formula & space group & case & theory & remark & result & observed \\
\hline
Gd$_3$AlO$_6$ & Cmc2$_1$ & - & r²SCAN & - & calculated E$_{gap}$ 4.44 eV & - \\
Sc$_4$Cu$_3$Al & P4/mmm & - & r²SCAN & - & mean Bader charge on scandium atoms 1.46 e; mean Bader charge on copper atoms -1.48 e; mean Bader charge on aluminum atoms -1.40 e & - \\
LaMn6Ge6 & Immm & - & r²SCAN & - & Ge 4s electron count per atom (filled states) 1.5; Ge 4s-band center vs. E$_F$ (occupied states) -8.93 eV; Ge 4p electron count per atom (filled states) 3.0; Ge 4p-band center vs. E$_F$ (occupied states) -3.36 eV & - \\
h-BN & P63/mmc & B vacancy & HSE & v_B can rearrange into a lower defect; shallow levels aren't counted & most positive stable charge state 0 e & - \\
VFe$_2$Rh & P4/mmm & - & r²SCAN & - & average QTAIM atomic volume of V 10.0 Å3; average QTAIM atomic volume of Fe 12.0 Å3; average QTAIM atomic volume of Rh 17.3 Å3 & - \\
SbAsSe$_3$ & Pnma & (101) surface plane & r²SCAN+rVV10 & - & E$_{surf}$ 0.30 J m⁻² & - \\
SnSe$_5$ & C2/m & (001) surface plane, Se termination above Sn, from the bulk band edges & HSE & - & VBM depth below vacuum 6.42 eV & - \\
Ba2AlCrTe5 & Cmc21 & - & r²SCAN+rVV10 shifted to the HSE06 gap & - & refractive index n along [100] at λ = 589 nm 2.81; index of refraction along b at a wavelength of 589 nm 2.90; index of refraction along c at a wavelength of 589 nm 3.00 & - \\
CuMnVO$_4$ & Cmcm & - & r²SCAN+U+rVV10 & - & mean atomic volume 11.5 Å³/atom & volume 11.67 Å³/atom (293 K, diffraction) \\
Sr$_2$YPdO$_6$ & P2$_1$/c & - & r²SCAN & - & stiffness coefficient c$_{11}$ 211 GPa; stiffness coefficient c$_{12}$ 123 GPa; stiffness coefficient c$_{13}$ 100 GPa; stiffness coefficient c$_{22}$ 210 GPa; stiffness coefficient c$_{23}$ 84.9 GPa; stiffness coefficient c$_{33}$ 250 GPa & - \\
RbTlCuBr$_6$ & P1 & - & r²SCAN+rVV10 & - & energy above the ground-state hull 46 meV per atom; cohesive energy per atom 2.62 eV/atom; density 4.66 g/cm3; formation energy with SOC -0.809 eV/atom & - \\
SrPtOsO$_6$ & P312 & - & r²SCAN & - & closest Os–O contact distance 1.93 Å; closest Pt–O contact distance 2.00 Å; closest Sr–O contact distance 2.53 Å & - \\